First-principles data

formula, space group, system, theory, calculated band gap [eV], experiment
Li-Mg-Pd-Zn compound Li3MgPd4Zn4, #8, -, DFT-PBEsol, 0.00, -
K2LiInF6, Fm-3m, -, hybrid DFT (HSE06), 7.87, -
CrB-type GeY, #63, +0.8% biaxial strain in the (001) plane, HSEsol, 0.00, "unstrained GeY (Cmcm): band gap = 0 eV (metallic, no gap)"
yttrium manganese indium telluride (YMnInTe3), #11, -, hybrid DFT (HSE06), 1.17, -
magnesium zinc oxide (Mg3ZnO4), #8, -, hybrid DFT (HSE06), 4.32, -
O4Sb2Zn, #135, -, hybrid DFT (HSE06), 3.70, -
Gd0.375Y0.625NbO4, C2/c, random alloy, hybrid DFT (HSE06), 5.24, -
titanium molybdenum silicide (TiMoSi2), #12, on the lattice of TiNbSi2, hybrid DFT (HSE06), 0.00, -
Au-Pd compound Au3Pd4, #139, -, DFT (LDA), 0.00, -
lithium niobium oxide (Li3NbO4), #217, -, DFT-PBEsol, 3.95, -
strontium zinc fluoride (SrZn2F6), #12, +1.2% biaxial strain in the (001) plane, DD-r2SCANH, 10.61, -
cobalt carbide (Co2C), #60, on the lattice of Co2N, hybrid DFT (HSE06), 0.00, -
barium strontium cadmium oxide (BaSr2CdO4), #63, -, hybrid DFT (HSE06), 3.64, -
niobium tungsten selenide (NbWSe5), #11, -, hybrid DFT (HSE06), 0.00, -
Fe-Co-Al compound FeCoAl2, #139, -, DFT (r2SCAN), 0.00, -
cesium vanadium telluride (Cs2VTe3), #63, -, hybrid DFT (HSE06), 0.72, -
wurtz-kesterite Li2S4SnZn, -, -, hybrid DFT (HSE06), 3.36, "band gap = 2.87 eV (powder, diffuse reflectance)"
magnesium gold antimonide (MgAuSb), #216, -2% biaxial strain in the (001) plane, DFT (r2SCAN), 0.00, -
SSr2Te, #166, on the lattice of Ca2STe, hybrid DFT (HSE06), 1.90, -
Be2GeN4Si, #82, -, hybrid DFT (HSE06), 4.72, -
calcium uranium sulfide (CaUS3), #62, -, hybrid DFT (HSE06), 1.81, -
AlAsIn2P2, #164, on the lattice of In2AlP2Sb, hybrid DFT (HSE06), 0.00, -
C6H7ClO3, P1, -, rVV10, 4.66, -
barium manganese telluride (Ba2MnTe3), #63, -, hybrid DFT (HSE06), 2.10, -
Br6IU, #12, -, hybrid DFT (HSE06), 2.27, -
IKO6Pt, #149, +0.75% biaxial strain in the (11-20) plane, r2SCAN+D3(BJ), 2.58, -
lanthanum palladium telluride (La2PdTe), #166, -, hybrid DFT (HSE06), 0.00, -
magnesium nickel plutonium oxide (MgNiPuO6), #15, -, hybrid DFT (HSE06), 2.30, -
copper aluminum oxide (CuAlO2), #12, -, WC, 1.89, -
Y-Ga compound YGa2, #63, -, DFT-PBEsol, 0.00, "YGa2 (C32, P6/mmm): band gap = 0 eV (a metal, no gap)"
B3 BeTe, -, -, optB86b-vdW, 2.01, "band gap = 2.8 eV (zinc blende, 300 K, indirect, optical reflection)"
CuPdTe2, C2/m, -, hybrid DFT (HSE06), 0.00, -